Lattice constant a: calculated and measured

Fe3PdN (Pm-3m): calculated: DFT-PBE 3.858 Å; DFT-r2SCAN 3.848 Å; DFT-PBEsol 3.799 Å | measured: 3.866 Å (perovskite-like, M on 1a corner site)
Sr5As3H (P63/mcm): calculated: DFT-r2SCAN 8.967 Å; DFT-PBEsol 8.891 Å | measured: 8.917 Å
PrCrO3 (Pm-3m): calculated: DFT-PBEsol 3.797 Å | measured: 3.89 Å (diffraction)
NpCl3 (P63/m): calculated: DFT-PBEsol 7.291 Å | measured: 7.42 Å (Y(OH)3 type); 7.405 Å (hexagonal)
cubic CsSnCl3: calculated: DFT-PBEsol 5.512 Å; DFT-r2SCAN 5.568 Å; PBE0 5.603 Å | measured: 5.589 Å (powder XRD); 5.504 Å (diffraction)
PuRu3C (Pm-3m): calculated: DFT-PBEsol 4.107 Å | measured: 4.136 Å (polycrystal, X-ray diffraction)
beta2-Na2UF6: calculated: DFT-PBEsol 5.992 Å | measured: 5.95 Å (β2)
NaCu4Sb2 (R-3m): calculated: DFT-r2SCAN 4.239 Å; DFT-PBE 4.289 Å | measured: 4.262 Å (CaCu4P2 type)
alpha-W: calculated: DFT (LDA) 3.136 Å; PBE0 3.165 Å; DFT-PBEsol 3.155 Å | measured: 3.16 Å (bcc, pyrolytic deposit); 3.165 Å (cubic, 293 K, asymmetric X-ray film method); 3.158 Å (bcc, 298 K); 3.165 Å (bcc, 298 K, average of several determinations, X-ray diffraction)
LaFe4Al8 (I4/mmm): calculated: DFT-PBE 8.841 Å; DFT-r2SCAN 8.889 Å; DFT-PBEsol 8.752 Å | measured: 8.82 Å (ThMn12 type, X-ray diffraction)
white tin (Sn): calculated: DFT (LDA) 5.781 Å; DFT-r2SCAN 5.865 Å; DFT-PBE 5.931 Å | measured: 5.83 Å (body-centred tetragonal, 298 K); 5.832 Å (tetragonal, powder, 298 K, X-ray diffraction); 5.831 Å (β)
PaPt3 (P63/mmc): calculated: DFT-r2SCAN 5.715 Å | measured: 5.704 Å (powder, Debye-Scherrer X-ray diffraction)